mBEEF gives La2CuGe (Fm-3m) a density of states N(E) averaged over approximately EF ± 0.2 eV of 0.904 states/eV per atom and a ⟨vF⟩ of 2.704 10⁵ m/s.

DFT-r2SCAN predicts that MgCu2Au (Pmmn) has a bulk modulus B of 116 GPa.

r2SCAN shifted to the HSE06 gap gives monoclinic zinc germanium nitride (P21/c) a RI (long-wavelength limit) of 2.21, a high-frequency dielectric constant of 4.90, a refractive index at 589 nm of 2.29, a long-wavelength birefringence of 0.026, a Δn(589 nm) of 0.023 and an Abbe number of 20. When ZnGeN2 (alloy, P63mc) is measured, the refractive index is 2.35 (film, at 632.8 nm, rutile prism coupling).

DFT-r2SCAN predicts that HfTa2Ga4 (I4/mmm) has an average QTAIM atomic volume of Hf of 15.9 Å^3, an average QTAIM atomic volume of Ta of 16.2 Å^3 and an average QTAIM atomic volume of Ga of 17.3 Å^3.